First-principles data

* La6ScZn5 (#65): r²SCAN average La Bader charge 0.97 e, average Sc Bader charge 0.47 e, average Zn Bader charge -1.26 e
* Tl2CuUBr8 (#10): r²SCAN+U shifted to the HSE06 gap refractive index along the b axis at 589 nm 1.26, refractive index at 589 nm for light polarized at 34° to a 1.97, refractive index (589 nm, 41° from c) 2.12
* NaSrP3O9 (#2): HSE high-frequency relative permittivity 2.41, index of refraction (n) 1.55, optical birefringence 0.028, below-gap reflectance 0.047, electronic part of the polarisability (α_el) 14.0 Å³ per formula unit
* Ba3Zn2Pb4 (#12): BEEF-vdW calculated E_g 0.0 eV
* PoO2 (#225), substitutional Zr on the Po site (Zr_{Po}): HSE (remark: further charges may be stable) ε(4+/2+) − E_v 0.64 eV, E_c − ε(4+/2+) 1.95 eV, ε(2+/0) − E_v 1.10 eV, E_c − ε(2+/0) 1.48 eV
* Co4Ni15Ge (#123): r²SCAN Co 3d partial density of states at the Fermi level per eV per Co atom 1.72, Ni 3d partial density of states at the Fermi level per eV per Ni atom 0.77, Ge 4s partial density of states at the Fermi level per eV per Ge atom 0.035, Ge 4p partial density of states at the Fermi level per eV per Ge atom 0.18
* MgFe2PdO6 (#146): r²SCAN+U and HSE06 high-frequency relative permittivity 6.73, ε_ion 9.25, index of refraction (n) 2.59, optical birefringence 0.062, below-gap reflectance 0.197, electronic part of the polarisability (α_el) 16.2 Å³ per formula unit
* Co3Ga (#225), (100)-oriented surface, a half layer of Co termination above CoGa: r²SCAN local moment on the cobalt atoms nearest the surface 1.96 μB
* Zr3TiIn (#63): r²SCAN mean Zr Bader volume 21.1 Å3, mean Ti Bader volume 16.8 Å3, mean In Bader volume 28.2 Å3
* MgZnCuInS4 (I-4): r²SCAN static k value 9
* double perovskite Sr2YNbO6, electrons: HSE06+SOC maximum PF/τ at room temperature 23 ×10¹⁰ W/(m K² s), maximum PF/τ at 600 K 52 ×10¹⁰ W/(m K² s), maximum PF/τ at 900 K 74 ×10¹⁰ W/(m K² s)
* WP2 (#12): r²SCAN G 126 GPa, Young's modulus of elasticity 312 GPa, Poisson's ratio (μ) 0.24, mass per unit volume 9.25 g/cm³, K 196 GPa, universal anisotropy 0.54 [expt.: density = 9.3 g/cm³ (α); WP2 (Cmc21): bulk modulus = 234 GPa (equation-of-state fit to compression data)]